crystal	symmetry	system	lab value	functional	result
tetragonal RaMn₂P₂	I4/mmm	-	-	DFT-r2SCAN	calculated E_g^dir 0.73 eV; calculated E_g (with SOC) 0.62 eV
monoclinic CeVO₄Cl	C2/m	-	-	DFT-HSE06	calculated E_g^dir 2.45 eV; calculated E_g (with SOC) 2.33 eV; calculated SOC-corrected minimum direct gap 2.39 eV
triclinic C₁₄H₆Br₂O₂	P1̄	-	-	DFT-HSE06	calculated E_g^dir 2.13 eV; calculated E_g (with SOC) 2.13 eV
triclinic AgCu₅Cl₁₂	P1̄	-	-	r2SCAN+rVV10	calculated E_g^dir 0.57 eV
InV3O9	C2/c	-	-	DFT-HSE06	calculated E_g^dir 4.24 eV
monoclinic KGaSe₂	C2/c	-	-	DFT-HSE06	calculated E_g^dir 2.96 eV; calculated E_g (with SOC) 2.91 eV
monoclinic K₂Sn₂S₅	C2/c	on the r2SCAN+rVV10 structure	-	an optimally tuned hybrid with spin-orbit coupling	calculated E_g^dir 3.13 eV
BaHgSiS4	Ama2	-	-	DFT-HSE06	calculated E_g^dir 3.31 eV; calculated E_g (with SOC) 3.18 eV; calculated SOC-corrected minimum direct gap 3.29 eV
Pb2Pa2S7	Imm2	-	-	DFT-HSE06	calculated E_g^dir 1.56 eV; calculated E_g (with SOC) 1.16 eV; calculated SOC-corrected minimum direct gap 1.40 eV
hollandite iridium dioxide	-	-	-	DFT-HSE06	calculated E_g^dir 0.39 eV
ZnRhPuO6	P-31c	-	-	DFT-r2SCAN	calculated E_g^dir 0.89 eV; calculated E_g (with SOC) 0.69 eV
CdIn2Se4	P-42m	-	smallest direct gap 1.72 eV (pseudocubic, 300 K, optical), band gap 1.55 eV (photocurrent spectral response in a photoelectrochemical cell)	DFT-HSE06	calculated E_g^dir 1.82 eV; calculated E_g (with SOC) 1.69 eV; calculated SOC-corrected minimum direct gap 1.69 eV
monoclinic GdAg₃Br₆	C2	-	-	DFT-HSE06	calculated E_g^dir 3.48 eV
tetragonal Zn₂AuGaTe₄	I4̄2m	-	-	r2SCAN+rVV10	calculated E_g^dir 0.85 eV; calculated E_g (with SOC) 0.63 eV
rhombohedral Cs₄CdP₂	R3̄m	-	-	DFT-HSE06	calculated E_g^dir 1.73 eV; calculated E_g (with SOC) 1.39 eV
tetragonal Ag₂CdGeTe₄	I4̄	-	-	DFT-HSE06	calculated E_g^dir 0.82 eV